Computed values

[PET-OMATPES (a learned potential that was trained on r2SCAN), at its own relaxed structure and not DFT's] MoF5 in C2/m: volume = 14 Å³/atom [experiment: volume = 14.65 Å³/atom (diffraction)]
[SevenNet-0 (machine-learned potential)] TiZr2C2 in Immm: volume = 15 Å³/atom